Simulation summary

Ta₂VCN₂ [Ama2, #40] was studied in r²SCAN, where its cell length a equals 5.681 Å, its cell length b equals 9.051 Å, its unit-cell edge length c equals 5.098 Å, its crystallographic density D_x equals 11.48 g/cm^3 and its mean distance to the closest neighbouring atom equals 2.058 Å.
B2 RuGa [Pm-3m] was studied in optB86b-vdW, where its cell length a equals 3.010 Å. As measured, it has a = 3.01 Å (diffraction).
Within GGA-PBEsol, ordered PuAs₀.₇₅P₀.₂₅ [Pm3̄m, #221] is found to have a cell length a of 5.718 Å, a crystallographic density D_x of 10.94 g/cm^3, a mean distance to the closest neighbouring atom of 2.859 Å, a minimum first-shell distance around As of 2.859 Å and a d_max from As to its first coordination shell of 2.859 Å.
Within r²SCAN, TiNi₂Si₆ [Immm, #71] is found to have a cell length a of 3.648 Å, a cell length b of 6.505 Å, a unit-cell edge length c of 10.65 Å, a crystallographic density D_x of 4.388 g/cm^3, a mean distance to the closest neighbouring atom of 2.379 Å and a minimum first-shell distance around Si of 2.326 Å.